First-principles data

r2SCAN meta-GGA gives BaSc₂Pt₉ (R-3m) a states at the Fermi level of 0.79 per eV per atom.

r2SCAN + spin-orbit coupling gives p-type conduction in Y₄N₂Te₂S (C2/m) (remark: The undoped crystal's own electrons and holes change the coefficient by 10 μV/K or more up to 10¹⁸ per cm³ at 900 K, and the second set's often at heavier doping and lower temperature too. Those values hang on the gap, and on giving electrons and holes the same relaxation time. r2SCAN usually makes a gap too narrow. HSE06 gives these bands a gap of 1.51 eV) a Seebeck coefficient at 600 K (doping 1e+18 per cm³) of 574 μV/K, a Seebeck coefficient at 600 K (doping 1e+19 per cm³) of 377 μV/K, a Seebeck coefficient at 600 K (doping 1e+20 per cm³) of 190 μV/K and a Seebeck coefficient at 600 K (doping 1e+21 per cm³) of 78 μV/K.

HSE06 hybrid DFT predicts that Y₁₇MnZr₆O₃₆ (P1) has a computed band gap of 1.07 eV.

r2SCAN meta-GGA gives PbRh on an amorphous Al₂O₃ substrate (remark: a learned potential made the glass; this method failed a lab check: effective work function on HfO₂) an effective work function of 4.235 eV.

MACE-MPA-0 (machine-learned potential) gives MgRu₂P (Cmcm) a lowest optical phonon at the zone centre (negative if imaginary) of 117.7 cm⁻¹.

r2SCAN meta-GGA predicts that Ba₂PtSnO₆ (R-3m) has a gap slope with pressure of 32.7 meV/GPa, a computed gap slope with log volume of -3.93 eV, a computed least direct gap slope with log volume of -3.52 eV and a hydrostatic bulk modulus of 120 GPa.

DFT (PBEsol) predicts that the (100) AgHg₂BSe₄ surface (I-4) (11.5 Å film) has a surface ionization energy of 5.42 eV.

TM predicts that MgPd₂Ga (P6₃/mmc) has a density of states within about 0.4 eV of the Fermi level of 0.405 states/eV per atom.

mBEEF predicts that Rh₂In₂Sn (P-3m1) has a density of states within about 0.2 eV of the Fermi level of 0.414 states/eV per atom.

r2SCAN meta-GGA gives TlAc₂InO₆ (P2₁/c) a field gradient Vzz (Ac) of -27.5 ×10²¹ V/m² and a field gradient's asymmetry (Ac) of 0.13.

PET-OMat-S+D3(BJ) (machine-learned potential) predicts that BaAg₂SiSe₃S (Cm) has a formation energy of -0.82 eV/atom.

r2SCAN+rVV10 gives CsCeTe₄ (P4/nbm) an electron density of states mass of 4.8 m_e, an effective density of conduction states at 300 K of 2.6e+20 per cm³, a distance to the next conduction band of its spin of 0.00 eV, a distance to the conduction bottom of the other spin of 0.12 eV, a hole mass of 2.1 m_e and a hole density of states mass of 2.5 m_e.

HSE06 hybrid DFT predicts that CsKSiSeS₂ (C2/m) has a computed band gap of 3.51 eV.

r2SCAN meta-GGA gives La₂SnO₂S₃ (Pnma) an electron Frohlich coupling of 1.72, an electron polaron binding of 69 meV, an electron polaron mass of 0.78 m_e, a hole Frohlich coupling of 2.28, a hole polaron binding of 92 meV and a hole polaron mass of 1.6 m_e.

DFT (PBEsol) gives Ta3Ir2PdGaAl2 (Amm2) a volume of 15.4 Å³/atom.

HSE06 hybrid DFT predicts that an As vacancy (VAs) in zinc-blende GaAs (remark: v_As can rearrange into a lower defect) has a metastable transition level above valence band (+3/+2) of 0.24 eV, a metastable transition level below conduction band (+3/+2) of 1.11 eV, a metastable transition level above valence band (+1/0) of 0.95 eV, a metastable transition level below conduction band (+1/0) of 0.40 eV, a metastable transition level above valence band (0/-1) of 0.61 eV and a metastable transition level below conduction band (0/-1) of 0.74 eV.

HSE06 + spin-orbit coupling gives electrons in the conduction band of Ba₂Ca₂P₂Se (I4/mmm) a Seebeck coefficient at 600 K (doping 1e+18 per cm³) of -488 μV/K, a Seebeck coefficient at 600 K (doping 1e+19 per cm³) of -293 μV/K and a Seebeck coefficient at 600 K (doping 1e+20 per cm³) of -126 μV/K.

r2SCAN+rVV10 predicts that Sr₃Sn₂O₇ (100)/Cu₂ZnGeSe₄ (001) has a work of separation of 0.82 J/m², a shortest distance across of 1.93 Å and an interface dipole of -2.11 eV.

r2SCAN+rVV10 gives KP (P2₁2₁2₁) a computed band gap of 1.37 eV.

r2SCAN+U shifted to the HSE06 gap predicts that NiCoP₄O₁₂ (C2/c) has a refractive index at long wavelengths of 1.64, an electronic permittivity of 2.70, a refractive index at 589 nm of 1.66, a birefringence at long wavelengths of 0.024, a birefringence at 589 nm of 0.025 and a Abbe number of 70.

GLLB-SC predicts that Ga₃AlN₄ (P3m1) (+1.6% uniaxial strain along [0001], other dimensions held) has a computed smallest direct gap of 3.500 eV. As measured, Ga3AlN4 (alloy, P63mc) has a band gap of 3.95 eV (film, 106 nm, 300 K, spectroscopic ellipsometry).

r2SCAN meta-GGA predicts that SrInAsO (P6₃mc) (at 300 K) has a lattice thermal conductivity (a) of 5.8 W/(m K), a lattice thermal conductivity (b) of 5.8 W/(m K) and a lattice thermal conductivity (c) of 3.6 W/(m K).

r2SCAN meta-GGA gives VFe₆Al₅ (C2/m) a magnetic moment of 0.00 μB/atom.

r2SCAN meta-GGA gives FeCu4S4 (I-42m) a lattice constant a of 5.333 Å, a lattice constant c of 10.53 Å, a density of 4.860 g/cm³, a mean distance to the nearest neighbour of 2.290 Å, a shortest distance from Cu to its first shell of neighbours of 2.293 Å and a longest distance from Cu to its first shell of neighbours of 2.302 Å.

DFT (PBEsol) gives Ti₃TaZn₂ (P-3m1) an elastic constant C33 of 249.8 GPa, an elastic constant C44 of 52.60 GPa, a Drude plasma energy (mean over directions) of 3.139 eV, a Drude plasma energy (in the basal plane) of 3.037 eV, a Drude plasma energy (along c) of 3.335 eV and a resistivity times mean free path, ρλ (mean over directions) of 11.55 10⁻¹⁶ Ω m².

r2SCAN meta-GGA predicts that the (100) A15 V₃Ir surface (outermost layer V₂Ir, subsurface V) has a work function of 4.73 eV.

r2SCAN meta-GGA predicts that Th₂Co₂Au (Cmmm) has a mean Bader basin volume (Th) of 22.0 Å³, a mean Bader basin volume (Co) of 15.1 Å³ and a mean Bader basin volume (Au) of 26.5 Å³.

r2SCAN meta-GGA predicts that Sc₄PN₂ (Cmcm) has an electrons outside the atoms per formula unit of 0.14.

r2SCAN meta-GGA predicts that ScIrPtZn (F-43m) has a mean Bader basin volume (Sc) of 9.0 Å³, a mean Bader basin volume (Ir) of 20.7 Å³, a mean Bader basin volume (Pt) of 20.5 Å³ and a mean Bader basin volume (Zn) of 11.0 Å³.

r2SCAN meta-GGA gives the (11-20) Hf₂CSi surface (P6₃/mmc) (6.5 Å film) a surface energy of 2.22 J/m2.

r2SCAN meta-GGA gives Zr2AuAl3 (R-3m) a sizes of spin moments (with spin-orbit coupling, Zr) of 0.28 μB and a net spin moment (with spin-orbit coupling) of 0.81 μB per formula unit.

r2SCAN meta-GGA predicts that TiFeNiGa (F-43m) has a wavelength (dip in reflectance) of 740 nm and a reflectance (dip in reflectance) of 48 %.